DFT results

We ran r²SCAN on Ca<sub>3</sub>Ag<sub>9</sub>In<sub>2</sub> [Immm, no. 71] and found that its energy above hull (E<sub>hull</sub>) is 43 meV per atom, its cohesive energy of the solid is 2.86 eV atom⁻¹, its D(E<sub>F</sub>) is 0.38 per eV per atom, its Sommerfeld constant without mass enhancement is 12.6 mJ/(mol K²) and its ρ<sub>calc</sub> is 7.11 g/cm^3. We ran r²SCAN+U on Cu3GeF8 [C222] and found that its energy above hull (E<sub>hull</sub>) is 116 meV per atom, its D(E<sub>F</sub>) is 0.45 per eV per atom, its Sommerfeld constant without mass enhancement is 12.7 mJ/(mol K²) and its ρ<sub>calc</sub> is 4.19 g/cm^3. We ran PBEsol+DMFT on Ti<sub>2</sub>CAs [R-3m, no. 166] and found that its electronic specific-heat coefficient γ is 6.508 mJ/(mol K²). When Sr<sub>2</sub>YS<sub>3</sub> [Fddd, no. 70] is calculated with r²SCAN+rVV10, the energy above hull (E<sub>hull</sub>) is 35 meV per atom, the cohesive energy of the solid is 5.30 eV atom⁻¹, the D(E<sub>F</sub>) is 0.29 per eV per atom, the Sommerfeld constant without mass enhancement is 4.08 mJ/(mol K²) and the ρ<sub>calc</sub> is 4.06 g/cm^3. We ran r²SCAN+U on AmMoO<sub>4</sub> [C2/c, no. 15] and found that its D(E<sub>F</sub>) is 0.04 per eV per atom, its Sommerfeld constant without mass enhancement is 0.60 mJ/(mol K²), its ρ<sub>calc</sub> is 8.61 g/cm^3 and its formation energy per atom including spin-orbit coupling is -2.661 eV atom⁻¹. When Sc2Co2CuZn5 [P4/mbm] is calculated with r²SCAN, the energy above hull (E<sub>hull</sub>) is 128 meV per atom, the cohesive energy of the solid is 3.03 eV atom⁻¹, the D(E<sub>F</sub>) is 0.56 per eV per atom, the Sommerfeld constant without mass enhancement is 13.3 mJ/(mol K²) and the ρ<sub>calc</sub> is 6.77 g/cm^3. When Hf3GeN2 [P63/mmc] is calculated with r²SCAN, the energy above hull (E<sub>hull</sub>) is 97 meV per atom, the cohesive energy of the solid is 6.84 eV atom⁻¹, the D(E<sub>F</sub>) is 0.28 per eV per atom, the Sommerfeld constant without mass enhancement is 3.90 mJ/(mol K²), the ρ<sub>calc</sub> is 12.66 g/cm^3 and the formation energy per atom including spin-orbit coupling is -1.409 eV atom⁻¹. When LaPtBN [P4/nmm, no. 129] is calculated with r²SCAN, the energy above hull (E<sub>hull</sub>) is 78 meV per atom, the cohesive energy of the solid is 6.40 eV atom⁻¹, the D(E<sub>F</sub>) is 0.29 per eV per atom, the Sommerfeld constant without mass enhancement is 2.72 mJ/(mol K²), the ρ<sub>calc</sub> is 10.29 g/cm^3 and the formation energy per atom including spin-orbit coupling is -1.244 eV atom⁻¹. When hexagonal Ga2S3 [P61] is calculated with r²SCAN, the constant-volume heat capacity at 50 K is 28.5 J/(mol K), the constant-volume heat capacity at 100 K is 61.0 J/(mol K), the constant-volume heat capacity at 200 K is 97.0 J/(mol K), the constant-volume heat capacity at 298 K is 110.5 J/(mol K), the constant-volume heat capacity at 600 K is 121.0 J/(mol K) and the constant-volume heat capacity at 1000 K is 123.5 J/(mol K). In experiments on Ga2S3 (monoclinic ordered metal-deficient zinc blende, Cc), the heat capacity is 112.6 J/(mol K) (powder, 298 K, Tian-Calvet and relaxation calorimetry). We ran PET-MAD, harmonic, at constant volume, on a structure that the potential relaxed and DFT didn't on Mg<sub>4</sub>SnB<sub>2</sub> [Cm, no. 8] and found that its lattice specific heat C<sub>v</sub> at 298 K (harmonic phonons, ML potential) is 147.7 J/(mol K). When Sr<sub>6</sub>MgPd [Amm2, no. 38] is calculated with r²SCAN, the energy above hull (E<sub>hull</sub>) is 72 meV per atom, the cohesive energy of the solid is 2.21 eV atom⁻¹, the D(E<sub>F</sub>) is 0.72 per eV per atom, the Sommerfeld constant without mass enhancement is 13.60 mJ/(mol K²) and the ρ<sub>calc</sub> is 3.01 g/cm^3. We ran PBEsol+DMFT on a (100) slab of LaNbPO [P4/nmm, no. 129] (thickness t = 6.0 Å) and found that its electronic specific-heat coefficient γ is 10.308 mJ/(mol K²). When La<sub>3</sub>ZnSi<sub>2</sub> [Pnma, no. 62] is calculated with r²SCAN+rVV10, harmonic, the r²SCAN maximum phonon frequency ω<sub>max</sub> is 278 cm-1, the S<sub>vib</sub>(298 K, r2SCAN) is 229.2 J/(mol K), the frequency of the most unstable phonon mode from r2SCAN (negative, or 0 if all modes are stable) is 0 cm-1, the RMS displacement of Zn along one axis at 0 K (r2SCAN+rVV10) is 0.0477 Å, the average vibrational frequency of Zn (r2SCAN) is 137 cm-1 and the average force constant of the Zn atoms from the r2SCAN meta-GGA is 85 N/m. When Cr(BF4)2 [C2/c] is calculated with r²SCAN+U, the vibrational entropy S<sub>vib</sub> at T = 50 K is 28 J/(mol K), the vibrational entropy S<sub>vib</sub> at T = 100 K is 75 J/(mol K), the vibrational entropy S<sub>vib</sub> at T = 200 K is 160 J/(mol K), the vibrational entropy S<sub>vib</sub> at T = 298 K is 227 J/(mol K), the vibrational entropy S<sub>vib</sub> at T = 600 K is 378 J/(mol K) and the vibrational entropy S<sub>vib</sub> at T = 1000 K is 507 J/(mol K). We ran PBEsol+DMFT at 600 K with a fixed double counting, paramagnetic on Cr<sub>2</sub>GeC [P6<sub>3</sub>/mmc, no. 194] (double counting: fixed, bands: pbesol, kelvin: 600) and found that its energy gap from paramagnetic DMFT is 0.0 eV, its correlation-induced mass enhancement calculated with DMFT is 1.72, its γ per formula unit (DMFT) is 17.2 mJ/(mol K²), its largest persistent on-site moment along one axis in the paramagnetic DMFT solution is 0.78 μ_B and its largest DMFT instantaneous local moment m<sub>inst</sub> along the spin quantisation axis is 2.14 μ_B. As measured, Cr2GeC (Cr2AlC type, P63/mmc) has a band gap of 0 eV (a metal, no gap) and a Sommerfeld coefficient of 26.12 mJ/(mol K²) (specific heat). When CoSiO3 [Pbca] is calculated with r²SCAN+U, the constant-volume heat capacity at 50 K is 9.0 J/(mol K), the constant-volume heat capacity at 100 K is 30.5 J/(mol K), the constant-volume heat capacity at 200 K is 64.0 J/(mol K), the constant-volume heat capacity at 298 K is 83.5 J/(mol K), the constant-volume heat capacity at 600 K is 109.5 J/(mol K) and the constant-volume heat capacity at 1000 K is 118.5 J/(mol K). When Ba<sub>2</sub>NbVO<sub>6</sub> [I4/mmm, no. 139] is calculated with r²SCAN+U, the vibrational entropy S<sub>vib</sub> at T = 50 K is 14 J/(mol K), the vibrational entropy S<sub>vib</sub> at T = 100 K is 55 J/(mol K), the vibrational entropy S<sub>vib</sub> at T = 200 K is 143 J/(mol K), the vibrational entropy S<sub>vib</sub> at T = 298 K is 217 J/(mol K), the vibrational entropy S<sub>vib</sub> at T = 600 K is 371 J/(mol K) and the vibrational entropy S<sub>vib</sub> at T = 1000 K is 494 J/(mol K). When Mn<sub>2</sub>Ni<sub>9</sub>Sb [P4/mmm, no. 123] is calculated with r²SCAN, the energy above hull (E<sub>hull</sub>) is 15 meV per atom, the cohesive energy of the solid is 4.40 eV atom⁻¹, the D(E<sub>F</sub>) is 0.54 per eV per atom, the Sommerfeld constant without mass enhancement is 15.2 mJ/(mol K²), the ρ<sub>calc</sub> is 9.01 g/cm^3 and the formation energy per atom including spin-orbit coupling is -0.161 eV atom⁻¹. We ran PBEsol+DMFT on B2 CoAl [Pm-3m, no. 221] and found that its electronic specific-heat coefficient γ is 2.110 mJ/(mol K²). When Ti2Ga2Al [P4/m] is calculated with r²SCAN, the energy above hull (E<sub>hull</sub>) is 8 meV per atom, the cohesive energy of the solid is 4.22 eV atom⁻¹, the D(E<sub>F</sub>) is 0.55 per eV per atom, the Sommerfeld constant without mass enhancement is 6.50 mJ/(mol K²) and the ρ<sub>calc</sub> is 5.60 g/cm^3. We ran PBEsol+DMFT on Nb<sub>10</sub>SnPb [C2/m, no. 12] (-0.75% uniaxial deformation along [100]) and found that its electronic specific-heat coefficient γ is 28.84 mJ/(mol K²). We ran r²SCAN+rVV10 on GaBi [P4/nmm, no. 129] and found that its energy above hull (E<sub>hull</sub>) is 133 meV per atom, its cohesive energy of the solid is 2.66 eV atom⁻¹, its D(E<sub>F</sub>) is 0.48 per eV per atom, its Sommerfeld constant without mass enhancement is 2.24 mJ/(mol K²), its ρ<sub>calc</sub> is 8.88 g/cm^3 and its formation energy per atom including spin-orbit coupling is 0.142 eV atom⁻¹. When WPd2Ag [P4/mmm] (at 16 GPa) is calculated with PBEsol+DMFT, the electronic specific-heat coefficient γ is 9.060 mJ/(mol K²). When Ti<sub>6</sub>GaSb [Pm-3, no. 200] is calculated with PBEsol+DMFT, the electronic specific-heat coefficient γ is 35.936 mJ/(mol K²). We ran r²SCAN on La<sub>2</sub>MgPd<sub>3</sub>Sn<sub>4</sub> [P-4m2, no. 115] and found that its energy above hull (E<sub>hull</sub>) is 17 meV per atom, its cohesive energy of the solid is 4.30 eV atom⁻¹, its D(E<sub>F</sub>) is 0.39 per eV per atom, its Sommerfeld constant without mass enhancement is 9.3 mJ/(mol K²), its ρ<sub>calc</sub> is 7.78 g/cm^3 and its formation energy per atom including spin-orbit coupling is -0.804 eV atom⁻¹. We ran r²SCAN on La<sub>2</sub>Ta<sub>2</sub>O<sub>7</sub>F<sub>2</sub> [C2/m, no. 12] and found that its constant-volume heat capacity at 50 K is 46 J/(mol K), its constant-volume heat capacity at 100 K is 124 J/(mol K), its constant-volume heat capacity at 200 K is 217 J/(mol K), its constant-volume heat capacity at 298 K is 260 J/(mol K), its constant-volume heat capacity at 600 K is 304 J/(mol K) and its constant-volume heat capacity at 1000 K is 316 J/(mol K). When LaPdPtIn [R3m, no. 160] is calculated with r²SCAN, the energy above hull (E<sub>hull</sub>) is 32 meV per atom, the cohesive energy of the solid is 4.96 eV atom⁻¹, the D(E<sub>F</sub>) is 0.52 per eV per atom, the Sommerfeld constant without mass enhancement is 4.88 mJ/(mol K²), the ρ<sub>calc</sub> is 10.32 g/cm^3 and the formation energy per atom including spin-orbit coupling is -0.915 eV atom⁻¹. We ran r²SCAN on Rb<sub>3</sub>PdH<sub>5</sub> [P4/mbm, no. 127] and found that its constant-volume heat capacity at 50 K is 73.8 J/(mol K), its constant-volume heat capacity at 100 K is 98.1 J/(mol K), its constant-volume heat capacity at 200 K is 125.1 J/(mol K), its constant-volume heat capacity at 298 K is 147.6 J/(mol K), its constant-volume heat capacity at 600 K is 185.4 J/(mol K) and its constant-volume heat capacity at 1000 K is 205.2 J/(mol K). When Ta<sub>5</sub>Ru [Cmmm, no. 65] (+1.5% uniaxial deformation along [100]) is calculated with PBEsol+DMFT, the electronic specific-heat coefficient γ is 11.244 mJ/(mol K²). We ran r²SCAN on NaZr<sub>2</sub>(AsO<sub>4</sub>)<sub>3</sub> [R-3c, no. 167] and found that its constant-volume heat capacity at 50 K is 67 J/(mol K), its constant-volume heat capacity at 100 K is 157 J/(mol K), its constant-volume heat capacity at 200 K is 270 J/(mol K), its constant-volume heat capacity at 298 K is 329 J/(mol K), its constant-volume heat capacity at 600 K is 407 J/(mol K) and its constant-volume heat capacity at 1000 K is 432 J/(mol K). When filled skutterudite SrFe<sub>4</sub>Sb<sub>12</sub> is calculated with r²SCAN, the 300 K volume is 23.39 Å3/atom, the mass density at 300 K is 7.40 g/cm^3, the static-lattice bulk modulus is 71 GPa, the bulk modulus B at 0 K is 69 GPa, the bulk modulus B at 300 K is 65 GPa and the heat capacity C<sub>p</sub> at 300 K is 416 J/(mol K). In the lab, it shows a bulk modulus of 91 GPa (filled skutterudite, 300 K, high-pressure synchrotron powder XRD). When Ti5Fe4Ni [P4/mmm] is calculated with PBEsol+DMFT, the electronic specific-heat coefficient γ is 29.77 mJ/(mol K²).